* AmH6N3Rb in C2/c, #15: r2SCAN meta-GGA principal component of the electric field gradient at the rubidium site 5.23 ×10²¹ V/m², EFG asymmetry parameter η at the Rb site 0.40, absolute value of the nuclear quadrupole coupling constant of rubidium 16.9 MHz, frequency of the uppermost Rb NQR line 8.66 MHz
* GeMg2O5Zn2 in R3m, #160: HSEsol+SOC V/N 12.3 Å3/atom
* HfZn2Zr6 in P-1, #2: r2SCAN meta-GGA single-crystal elastic constant C45 -8.1 GPa, single-crystal elastic constant C46 -3.2 GPa, single-crystal elastic constant C56 12.1 GPa
* CaAu2Zn2 in P4/nmm: r2SCAN meta-GGA mean Bader atomic volume of calcium 14.6 Å^3, mean Bader atomic volume of gold 27.1 Å^3, mean Bader atomic volume of zinc 15.6 Å^3
* ordered W0.5Mo0.5Se2 in Cmm2, #35, Ni_W, at the chemical potential limit most favorable to the defect: r2SCAN+rVV10 with HSE06 band edges (remark: further charges may be stable) E_f(q = +3, EF = E_VBM) 2.91 eV, E_f(q = +1, EF = E_VBM) 2.09 eV, E_f(q = 0, EF = E_VBM) 2.50 eV, E_f(q = -1, EF = E_VBM) 2.94 eV, E_f(q = -2, EF = E_VBM) 4.29 eV, E_f(q = -3, EF = E_VBM) 5.56 eV
* Ca3Fe2CuO8 in Pmmm: r2SCAN meta-GGA magnetic moment 0.55 Bohr magnetons per atom
* CaIr in P63/mmc, #194: r2SCAN meta-GGA Fermi-level DOS including spin-orbit effects 0.27 per eV per atom, cohesive energy including spin-orbit coupling 4.65 eV/atom
* alpha-NaFeO2-type HfN2Sr: r2SCAN + SOC band gap Eg including spin-orbit coupling (r2SCAN) 0.59 eV
* Bi2HfO6Sr in R3, #146: r2SCAN shifted to the HSE06 gap photon energy at which the direct absorption coefficient reaches 1 μm⁻¹ 4.25 eV, calculated offset of the absorption onset above the band gap 0.08 eV, photon energy at which the direct absorption coefficient reaches 10 μm⁻¹ 4.30 eV, absorption coefficient at 589 nm from direct transitions 0.00 per μm, ideal solar cell efficiency for a 0.5 μm thick absorber with direct absorption only 0.0 %
* lithium orthogermanate in Cmcm, #63, O_i: r2SCAN with HSE06 band edges (remark: further charges may be stable) emission FWHM at 300 K for hole capture in charge state -2 0.69 eV
* Al2PtTe7V2 in R3m, #160: r2SCAN+D4 mass per unit volume 6.16 g/cm3
* VCr2C2 in Cmcm: GGA-PBEsol V/N 8.9 Å3/atom; vs expt.: volume = 9.27 Å³/atom (diffraction)
* GeInSe in R-3m, #166, temp. 300 K: r2SCAN+rVV10 percentage ratio of third-order to harmonic forces under classical thermal sampling 17, 4ph percentage of the scattering rate of heat-carrying modes 13, Wigner coherence term as a percentage of total κL 0.00
* film of TaN(10-10) (P-6m2) on LaMg3(110): r2SCAN+rVV10 work of separation 2.49 J m⁻², shortest nearest-neighbor distance across the interface 2.07 Å, work function difference (film minus the substrate) 1.75 eV
* Co2O14P4Si in C2/c, #15: r2SCAN+U P a-axis RMS displacement at 298 K 0.070 Å, rms displacement u_rms of P along [010] at T = 298 K 0.076 Å, 298 K rms displacement ⟨u_c²⟩^(1/2) of phosphorus atoms 0.072 Å, O a-axis RMS displacement at 298 K 0.094 Å, rms displacement u_rms of O along [010] at T = 298 K 0.101 Å, 298 K rms displacement ⟨u_c²⟩^(1/2) of oxygen atoms 0.100 Å
* Cu6La4MgS10 in P-1, #2: r2SCAN meta-GGA VB1–VB2 splitting 0.02 eV